First-principles data

Q: What does r²SCAN give for wurtzstannite CZGeS?
A: The calculated Eg^dir is 0.91 eV.
When it is measured, the smallest direct gap is 2.38 eV (300 K, electrolyte electroreflectance).

Q: What does r²SCAN give for TaNb5C4 [C2/m]?
A: The theoretical density is 8.83 g cm⁻³, the energy relative to competing phases is 54 meV/atom, the crystal binding energy relative to isolated atoms is 7.67 eV atom⁻¹ and the density of states at the Fermi level is 0.28 per eV per atom.

Q: What does HSE give for Mn3Br7Cl [P3m1]?
A: The calculated bandgap Eg for a single spin orientation is 4.21 eV.

Q: What does r²SCAN give for the (100) surface of YCu4In [F-43m] (ending in half a plane of Y over 2 Cu)?
A: The work function is 3.0 eV.

Q: What does r²SCAN with HSE06 band edges give for S on Al's site in AgAlSeS [Cc]?
A: The E_ZPL (electron capture, initial charge 0) is 1.48 eV, the Franck–Condon shift for electron capture at charge 0 is 0.26 eV, the ⟨ħω⟩ (e⁻ capture, initial q = 0) is 32 meV, the classical electron capture barrier for charge state 0 is 1.44 eV, the luminescence peak if a centre of charge 0 captures an electron radiatively is 1.22 eV and the photoluminescence linewidth at 300 K for recombination of a conduction-band electron with the defect in charge state 0 is 0.29 eV.

Task: estimate the r²SCAN+U result for CaCrO(PO4) [C2/c] (at 600 K).
Answer: Λ_median of heat-carrying phonons 2.2 nm, median group velocity vg of the heat carriers 3.4 km/s and median τ of heat-carrying phonons 0.60 ps

Task: estimate the r²SCAN result for RuIr2 [P-3m1].
Answer: minimum Ru–Ir interatomic distance 2.68 angstrom

Q: What does strained cells' levels (r²SCAN, without spin-orbit coupling) give for Y2MgSe4 [Fd-3m]?
A: The conduction-band deformation potential is 2.3 eV.

Q: What does r²SCAN+rVV10 give for NpS2I2 [C2/m]?
A: The mean atoms-in-molecules (AIM) charge on Np is 1.91 e, the mean atoms-in-molecules (AIM) charge on S is -0.44 e and the mean atoms-in-molecules (AIM) charge on I is -0.52 e.

Task: estimate the r²SCAN+rVV10 result for the Ta-terminated TaN(10−12) (tungsten carbide type)/Ni(111) interface.
Answer: work of separation 4.47 J/m^2, work of adhesion Wad (at most 2γ_metal) 4.47 J/m^2, wetting angle 36 ° and vertical distance across the interface 1.78 angstrom

Q: What does r²SCAN give for Sr4Th3PuN8 [R-3m]?
A: The saturation magnetization is 0.16 T.

Q: What does r²SCAN give for TaNi4P2 [P42/mnm]?
A: The abs(CQ) for Ni is 15.7 MHz, the highest-frequency Ni NQR line is 8.30 MHz, the Vzz(P) is 0.89 ×10²¹ V/m² and the (Vxx − Vyy)/Vzz at the P site is 0.02.

Q: What does PET-OMat-S (machine-learned potential) give for Sc6CuTeSe [P-62c]?
A: The E_f is -0.7 eV atom⁻¹.

Task: estimate the GGA-PBEsol result for Ba2Ca2Hg4BiSb3 [Cm].
Answer: E_f -0.7 eV atom⁻¹

Task: estimate the r²SCAN shifted to the HSE06 gap + spin-orbit coupling result for Ba2InBiO [P21/m].
Answer: calculated E_onset − Eg 0.08 eV, photon energy at which the direct absorption coefficient reaches 10 μm⁻¹ 1.38 eV, absorption coefficient at 589 nm from direct transitions 34 per μm and ideal solar cell efficiency for a 0.5 μm thick absorber with direct absorption only 8.3 %

Task: estimate the r²SCAN+rVV10 result for BaYTe2F [P4/mmm] (at 300 K).
Answer: 50% thermal conductivity accumulation frequency 101 cm-1 and 90% thermal conductivity accumulation frequency 169 cm-1

Task: estimate the r²SCAN+U result for inverse spinel copper cobaltite [Imma] (at 600 K).
Answer: lattice contribution to the thermal conductivity parallel to a 19 W m⁻¹ K⁻¹, lattice thermal conductivity along [010] 17 W m⁻¹ K⁻¹ and κph ∥ c 17 W m⁻¹ K⁻¹

Task: estimate the r²SCAN result for Pd3PtCu4 [P4/mmm].
Answer: DOS at the Fermi level 0.55 per eV per atom

Q: What does r²SCAN+rVV10 give for Na2InAsTe4 [P2/m]?
A: The mean Bader basin volume V_Bader of Na is 10.2 Å3, the mean Bader basin volume V_Bader of In is 19.1 Å3, the mean Bader basin volume V_Bader of As is 20.2 Å3 and the mean Bader basin volume V_Bader of Te is 42.8 Å3.

Q: What does r²SCAN give for K3PO3Se [P21/m]?
A: The E_f is -2.1 eV atom⁻¹.

Task: estimate the r²SCAN result for Ce4ON3 [Cmmm].
Answer: ρ × λ (worst axis) 22.3 ×10⁻¹⁶ Ω m²

Q: What does GGA-PBEsol give for Nb2Fe3Sn2 [R3m]?
A: The electron effective mass is 0.37 mₑ.

Q: What does HSE give for KLaTi2O6 [C2/c]?
A: The calculated Eg is 5.8 eV.

Task: estimate the r²SCAN result for VPd4Au [Pmmm] (remark: metallic, and in good metals electrons carry most of the heat).
Answer: B/G 2.78, longitudinal sound velocity 4.62 km/s, transverse wave speed cT 2.28 km/s, mean sound velocity vm 2.56 km/s, ΘD 308 K and minimum lattice thermal conductivity 0.84 W m⁻¹ K⁻¹